C14H14Br2O2Se in P-1, #2 by r2SCAN+rVV10 -> average atomic basin volume of carbon from Bader analysis 10.3 Å^3, average atomic basin volume of hydrogen from Bader analysis 6.4 Å^3, average atomic basin volume of oxygen from Bader analysis 14.7 Å^3, average atomic basin volume of selenium from Bader analysis 18.8 Å^3, average atomic basin volume of bromine from Bader analysis 37.8 Å^3
MoV2O8 in Cm, #8 by HSE06 hybrid DFT (remark: doubtful: it relaxed to a cell whose proportions differ from the given one's by over 8%) -> volume per atom 14.2 Å^3/atom [experimental value: MoV2O8 (Cmm2): volume = 13.18 Å³/atom (diffraction)]
BaV2F6 in P-31m by r2SCAN+U -> elastic stiffness constant C11 80.9 GPa, elastic stiffness constant C12 54.7 GPa, elastic stiffness constant C13 56.8 GPa, elastic stiffness constant C33 81.4 GPa, elastic stiffness constant C44 29.5 GPa, elastic stiffness constant C15 8.4 GPa
Al8Ru3Fe in Immm, #71 by DFT (PBEsol) (remark: doubtful: it relaxed to a cell whose proportions differ from the given one's by over 8%) -> polycrystalline P-wave velocity 7.534 km/s, transverse acoustic velocity v_T in polycrystalline form 4.544 km/s, Debye temperature from elastic constants 629.5 K
TiKCs2F6 in Immm, #71, (011) slab, top layer half a plane of K, then Cs by r2SCAN+U (remark: The ionisation energy lies outside the usual range, so it may be wrong) -> displacement of surface potassium atoms away from the middle of the slab -0.09 Å
Na2LiBi in P63/mmc by r2SCAN+rVV10 shifted to the HSE06 gap -> calculated E_onset − E_g 0.12 eV, direct absorption onset at α = 10 μm⁻¹ 2.16 eV, direct optical absorption coefficient α at λ = 589 nm 8.4 per μm, photovoltaic efficiency limit of a 0.5 μm film from direct optical transitions 14.6 %
RuTbSr2O6 in P21/c, #14 by r2SCAN meta-GGA -> Curie–Weiss temperature excluding 4f moments -195 K
TaVW4Mo2 in P-4m2 by r2SCAN meta-GGA -> elastic stiffness constant C11 436 GPa, elastic stiffness constant C12 226 GPa, elastic stiffness constant C13 176 GPa, elastic stiffness constant C33 483 GPa, elastic stiffness constant C44 105 GPa, elastic stiffness constant C66 153 GPa
AgAsF7 in Pnma, #62 by r2SCAN meta-GGA -> magnetic moment per atom 0.00 Bohr magnetons per atom
alpha-silver metavanadate in C2/c, #15 by r2SCAN meta-GGA -> Ag 4d PDOS per atom integrated over occupied states 9.8, centre of gravity of the occupied Ag 4d states with respect to the top of the valence band -1.66 eV, V 3d PDOS per atom integrated over occupied states 3.0, centre of gravity of the occupied V 3d states with respect to the top of the valence band -4.28 eV, O 2p PDOS per atom integrated over occupied states 4.8, centre of gravity of the occupied O 2p states with respect to the top of the valence band -3.59 eV
ScSiSe3 in R-3, temperature: 300 by r2SCAN+rVV10 -> maximum directional lattice thermal conductivity at 300 K from the Boltzmann transport equation with r2SCAN 10.60 W/mK, direction-averaged phonon thermal conductivity of the isotopically pure crystal at 300 K from the Boltzmann transport equation with r2SCAN 7.82 W/mK, relative weight of four-phonon processes in the scattering of heat-conducting phonons at 300 K (r2SCAN Boltzmann transport) 4.8 %, κ-weighted median phonon MFP (r2SCAN, BTE, 300 K) 72.2 nm, BTE-calculated LTC along the a axis at 300 K using r2SCAN 10.60 W/mK, κ_ph(300 K) parallel to b from the Peierls–Boltzmann equation at the r²SCAN level 10.60 W/mK
Sn3LaKSe5 in R3m, #160 by r2SCAN with the gap of HSE06, with independent particles -> film k at 365 nm 2.46, index of refraction of the film at 365 nm 3.48